{"compound": "lithium arsenide Li3As", "space_group": "Fm-3m", "method": "rMS-RPBEl", "theoretical band gap [eV]": 1.42}
{"compound": "Fr2MnFe(CN)6", "space_group": "Fm-3m", "method": "HSE", "theoretical band gap [eV]": 4.92}
{"compound": "barium indium neptunium oxide Ba2InNpO6", "space_group": "Fm-3m", "method": "HSE", "theoretical band gap [eV]": 2.92}
{"compound": "Cd3SiS2F6", "space_group": "P-3m1", "system": "using the Hg3SiS2F6 cell parameters", "method": "DD-r2SCANH", "theoretical band gap [eV]": 5.52}
{"compound": "Ag2BrClF", "space_group": "C2/m", "method": "HSE", "theoretical band gap [eV]": 0.00}
{"compound": "Pt4Ag3Sn", "space_group": "I4/mmm", "system": "+1.2% biaxial strain in the (110) plane", "method": "SG4", "theoretical band gap [eV]": 0.00}
{"compound": "Ba2Zn7F18", "space_group": "P-1", "method": "HSE", "theoretical band gap [eV]": 6.74}
{"compound": "HfZr2Se3S3", "space_group": "Cm", "method": "N12-SX", "theoretical band gap [eV]": 1.36}
{"compound": "yttrium scandium nitride YSc2N3", "space_group": "P-3m1", "method": "r2SCANh", "theoretical band gap [eV]": 0.91}
{"compound": "Ba(OH)Br·2H2O", "space_group": "P4/nmm", "method": "HSE", "theoretical band gap [eV]": 6.32}
{"compound": "C8H26Al2N4", "space_group": "P-1", "system": "-1% biaxial strain in the (001) plane", "method": "HSE06+D3", "theoretical band gap [eV]": 4.99}
{"compound": "intermetallic ScPtAgZn", "space_group": "F-43m", "system": "(110) surface plane, 11.3 Å thin film", "method": "r²SCAN", "theoretical band gap [eV]": 0.00}
{"compound": "barium phosphide BaP", "space_group": "P-62m", "method": "HSE", "theoretical band gap [eV]": 1.28}
{"compound": "ThGeN", "space_group": "P21/m", "method": "HSE", "theoretical band gap [eV]": 0.00}
{"compound": "FrAm(SO4)2", "space_group": "P-1", "method": "r²SCAN", "theoretical band gap [eV]": 0.72}
{"compound": "beryllium lithium vanadium oxide BeLiVO4", "space_group": "I-4", "system": "+2.25% (100) biaxial strain, out-of-plane dimension fixed", "method": "DD-RSH-CAM", "theoretical band gap [eV]": 7.49}
{"compound": "strontium palladium antimonide Sr2Pd2Sb", "space_group": "C2/c", "method": "r2SCAN+rVV10", "theoretical band gap [eV]": 0.00}
{"compound": "intermetallic NbGa", "space_group": "I41/amd", "system": "(001) surface plane, 4.9 Å thin film", "method": "DFT-LDA", "theoretical band gap [eV]": 0.00}
{"compound": "cobalt platinum oxide CoPtO2", "space_group": "R-3m", "method": "r2SCAN+U", "theoretical band gap [eV]": 0.00, "measured": "band gap 0 eV (delafossite 3R, metallic, no gap)"}
{"compound": "CsGaH4", "space_group": "Pnma", "system": "(100) surface, 14.8 Å film", "method": "HSE", "remark": "doubtful: the cells may differ in a second way, such as a distortion that only some of them made, so their differences needn't come from the stated change", "theoretical band gap [eV]": 5.79}
{"compound": "manganese titanium chloride MnTiCl6", "space_group": "R-3", "method": "PBE0", "theoretical band gap [eV]": 3.50}
{"compound": "mercury zinc selenide HgZn3Se4", "space_group": "Pmn21", "method": "HSEsol", "theoretical band gap [eV]": 1.61}
{"compound": "ε-Co3N", "system": "(11-20) biaxial strain, ε = -0.5%", "method": "HSE", "theoretical band gap [eV]": 0.00}
{"compound": "tin oxide SnO2", "space_group": "Ibam", "method": "r2SCAN+D3(BJ)-ATM", "theoretical band gap [eV]": 2.08, "measured": "SnO2 (tetragonal, P42/mnm): band gap 3.54 eV (300 K)"}